DFT results

Q: What does r²SCAN give for KTaS2 [P63/mmc]?
A: The net spin moment is 0.00 μB/atom.

Q: What does r²SCAN give for LaGd5Al6O18 [P2_1/m] (remark: the magnetic order is undecided)?
A: The net spin moment is 0.00 μB/atom.

Q: What does r²SCAN give for ZrCu [Cm]?
A: The net spin moment is 0.04 μB/atom.

Task: estimate the r²SCAN+rVV10 result for YAu3P2 [Cm].
Answer: net spin moment 0.00 μB/atom

Q: What does HSE06 give for MnCN2 [P-6m2]?
A: The net spin moment is 0.00 μB/atom.

Q: What does r²SCANh give for Hg2SnSiAs4 [I-4]?
A: The net spin moment is 0.00 μB/atom.

Task: estimate the MS-B86bl result for PbMoF6 [R-3].
Answer: net spin moment 0.25 μB/atom

Q: What does r²SCAN give for Ca2Mg5P3N2 [I4/mmm]?
A: The net spin moment is 0.00 μB/atom.

Q: What does r²SCAN give for Ti3Cu2Ga [P4/mmm]?
A: The net spin moment is 0.00 μB/atom.

Q: What does r²SCAN+rVV10 give for In2O(PO4) [P-1]?
A: The net spin moment is 0.00 μB/atom.

Task: estimate the GGA-PBEsol result for HfTiNbC3 [Imm2].
Answer: net spin moment 0.00 μB/atom

Q: What does GGA-PBEsol give for Li2Co2NiRh3 [P-6m2] (remark: the magnetic order is undecided)?
A: The net spin moment is 0.67 μB/atom.

Q: What does r²SCAN+rVV10 give for C4H10Cl3N2O2U [P-1]?
A: The net spin moment is 0.00 μB/atom.

Q: What does r²SCAN give for B27 FeB?
A: The net spin moment is 0.00 μB/atom.
In the lab, it shows a saturation moment per atom of 0.55 μB (beta-FeB type, 4 K, magnetometry).

Q: What does r²SCAN+U give for Cu3Co9O16 [C222]?
A: The net spin moment is 0.00 μB/atom.

Task: estimate the r²SCAN+rVV10 result for CsGdCdTe3 [Cmcm].
Answer: net spin moment 0.00 μB/atom

Task: estimate the r²SCAN result for Mn2FeAl3 [P4/mmm].
Answer: net spin moment 0.50 μB/atom

Q: What does r²SCAN+D4 give for ZnAs [Pbca]?
A: The net spin moment is 0.00 μB/atom.

Q: What does r²SCAN give for CuGaCrSe4 [P4_122]?
A: The net spin moment is 0.35 μB/atom.

Task: estimate the r²SCAN result for Zr5CrSb2 [I4/mcm].
Answer: net spin moment 0.00 μB/atom

Task: estimate the r²SCAN result for Cu2MnAl Heusler alloy.
Answer: net spin moment 0.94 μB/atom
Experimentally, Cu2MnAl (Fm-3m) has a saturation moment per atom of 0.9 μB.

Task: estimate the r²SCAN result for SrGaGe [P6_3/mmc].
Answer: net spin moment 0.00 μB/atom

Task: estimate the r²SCAN+rVV10 result for Ba3SnN [P6_3/mmc].
Answer: net spin moment 0.16 μB/atom

Task: estimate the r²SCAN result for MnAu3 [P6_3/mmc].
Answer: net spin moment 0.00 μB/atom

Q: What does r²SCAN give for VWSb [I4/mmm]?
A: The net spin moment is 0.00 μB/atom.

Q: What does r²SCAN give for Ni2RhZn [Cmmm]?
A: The net spin moment is 0.23 μB/atom.

Task: estimate the r²SCAN result for Sc8VCu2 [C2/m].
Answer: net spin moment 0.26 μB/atom

Task: estimate the rVV10+SOC result for MoTiSe2Te2 [P2/m] (in the unit cell of HfTiSe2Te2).
Answer: net spin moment 0.34 μB/atom

Task: estimate the r²SCAN result for schiavinatoite (NbBO4).
Answer: net spin moment 0.00 μB/atom

Task: estimate the r²SCAN result for matlockite-type GdOCl.
Answer: net spin moment 0.00 μB/atom

Task: estimate the r²SCAN+U result for Co3Mn(PO4)4 [Pm].
Answer: net spin moment 0.00 μB/atom

Q: What does r²SCAN give for Ni4PdCu [C2/m]?
A: The net spin moment is 0.52 μB/atom.